Computed values

Crystal; Symmetry; Case; experiment; Functional; Result
B2 MgY; -; uniaxial ε_[110] = +2.4%, ε_⊥ = 0; -; CHGNet 0.3.0 (machine-learned potential); minimum optical phonon frequency ω_min at the Γ point (imaginary modes negative) 134.5 cm⁻¹
CaC2-I; I4/mmm; -; -; r2SCAN+D3(BJ); calculated smallest direct gap 2.673 eV
skippenite (Bi₂TeSe₂); R-3m; -; volume = 29.43 Å³/atom (diffraction); r2SCAN+rVV10; average volume per atom 30.9 Å^3/atom
β-NaFeO2-type lithium indium disulfide; -; -; -; r²SCAN; static dielectric constant ε_0 7.5
Cd3WS6; Fm-3m; -; -; PET-OMAD-S (machine-learned potential); E_form 0.15 eV per atom
Cs₂CrBr₂Cl₂; Cmce; -; -; PBE; "calculated density 3.62 g/cm3; energy above the lowest-energy combination of other phases 28 meV/atom; atomization energy per atom 3.09 eV per atom"
zircon-type lanthanum orthovanadate; -; -; LaVO4 (monoclinic monazite, P21/c): band gap = 3.4 eV (powder, 300 K, diffuse reflectance); HSE06; calculated band gap 4.58 eV
delta-titanium(II) hydride; -; -; volume = 7.42 Å³/atom (diffraction); LDA; average volume per atom 6.8 Å^3/atom
2H-carborundum; -; +1.6% biaxial strain parallel to (0001); "unstrained SiC (6H, P63mc): thermal conductivity = 4.9 W/(cm K), or 490 W/(m K) (298 K), thermal conductivity = 273 W/(m K) (single crystal, along c, 300 K, semi-insulating); unstrained SiC (α, P63mc): thermal conductivity = 490 W/(m K) (in the basal plane)"; PBEsol; "minimum optical phonon frequency ω_min at the Γ point (imaginary modes negative) 253.9 cm⁻¹; average lattice thermal conductivity at 300 K 371.7 W/m-K; κ_lat ⊥ c at 300 K 384.4 W/m-K; c-axis component of the lattice thermal conductivity tensor at 300 K 346.3 W/m-K; isotopically pure lattice thermal conductivity κ_pure at 300 K, averaged over x, y and z 414.1 W/m-K"
alpha-LiAlO2; R-3m; -; -; PBEsol; static dielectric constant ε_0 11.2
LiTlBi₂; P4/mmm; -; -; r2SCAN+rVV10; "calculated density 9.61 g/cm3; energy above the lowest-energy combination of other phases 16 meV/atom; atomization energy per atom 2.47 eV per atom; density of states at the Fermi level 0.38 per eV per atom"
GeSi₅; P3m1; -; -; GW (G₀W₀@LDA); calculated smallest direct gap 1.810 eV
scheelite-type YVO4; I41/a; -; -; r2SCAN+rVV10; E_form -3.33 eV per atom
tetragonal strontium nickel molybdate; -; transition: Néel; -; r2SCAN+U fit to orders; Weiss constant from a fit to ordered spin states -75 K
CuGaGeS4; P2; -; CuGaGeS4 (tetragonal): density = 3.88 g/cm³ (calculated from lattice parameters, X-ray); r2SCANh; "calculated direct band gap 2.29 eV; calculated density 3.91 g/cm3"
K₃CoO₂(O₂); Pmma; -; -; HSE06; "calculated direct band gap 1.65 eV; calculated density 2.47 g/cm3"